Computed values

PBE0 predicts that Li2ZrO3 (space group Fddd) has a computed E$_{g}$^dir of 6.72 eV, a computed energy gap including spin-orbit interaction of 6.72 eV, a density of 4.06 g/cm³ and an energy relative to competing phases of 41 meV/atom. In the lab, Li2ZrO3 (C2/c) shows a smallest direct gap of 5.5 eV (powder, UV-vis diffuse reflectance) and a density of 4.15 g/cm³.
r²SCAN predicts that the (100) Zn$_{2}$SeS surface (space group P$\bar{4}$m2, #115) has a specific surface energy of 0.47 J/m2.
r²SCAN gives Zr$_{8}$C$_{4}$O$_{3}$ (space group C2/m, #12) a zirconium 4d occupation number per atom of 2.8, an occupied Zr 4d band center relative to the Fermi level of -3.53 eV, a carbon 2p occupation number per atom of 3.3, an occupied C 2p band center relative to the Fermi level of -3.73 eV, an oxygen 2p occupation number per atom of 4.9 and an occupied O 2p band center relative to the Fermi level of -7.02 eV.
r2SCAN+rVV10 predicts that AsSe (space group P$\bar{3}$m1, #164) has a density of states at the Fermi level of 0.011 per eV per atom.
r2SCANh predicts that Cu$_{2}$HgSiSeS$_{3}$ (space group Cm, #8) has a formation energy from the elements of -0.50 eV per atom.
harmonic phonons (r2SCAN+U, with PBEsol+U's Born charges) predicts that GaCrO$_{3}$ (space group R$\bar{3}$, #148) (element: Ga) has a 1D u$_{rms}$(Ga) at 0 K (r2SCAN+U) of 0.0351 Å and a 1D u$_{rms}$(Ga) at 298 K (r2SCAN+U) of 0.058 Å.
r²SCAN predicts that Ag4Au4Sn (space group I4/mmm) has a L* value of 89, a CIELAB a* of 0.00, a b* value of 11 and a C* value in CIELAB color space of 11.
PET-OMat-S (machine-learned potential) predicts that Co$_{10}$CuRu (space group Cm, #8) has a formation energy from the elements of 0.09 eV per atom.
LDA gives SnPtS$_{3}$Te (space group P3m1, #156) a density of electronic states g(E) within roughly 0.2 eV on either side of the Fermi level of 0.358 states/eV per atom.
r2SCAN+U+rVV10 gives Tl2W2O7 (space group P21/c) a compression modulus of 69 GPa.
r2SCAN with HSE06 band edges predicts that a vacant O site in rhombohedral BiAlO$_{3}$ has an emission linewidth at 300 K for hole capture by the 0 charge state of 0.57 eV.
r2SCAN+rVV10 gives Ba$_{4}$PdSeBr$_{2}$ (space group P2/m, #10) a computed E$_{gap}$ of 0.00 eV.
r²SCAN gives NbRuPd (space group Cmcm, #63) (remark: metallic, and in good metals electrons carry most of the heat) a K/G of 3.76, a longitudinal sound velocity of 5.37 km/s, a transverse elastic wave velocity v$_{t}$ of 2.38 km/s, an average elastic wave velocity v$_{m}$ of 2.69 km/s, a Θ$_{D}$ of 322 K and a κ$_{L}$,min of 0.91 W/mK.
GGA-PBEsol gives Pb$_{2}$CPNIBr (space group Pm, #6) (remark: doubtful) a conduction-band effective mass of 0.64 m0.
r²SCAN gives Ni$_{2}$CoGa (space group C2/m, #12) a density of states at the Fermi level of 0.63 per eV per atom.
r²SCAN predicts that ThMn$_{2}$Si$_{2}$ (space group I4/mmm, #139) has a L* value of 77, a CIELAB a* of 3, a b* value of 3 and a C* value in CIELAB color space of 5.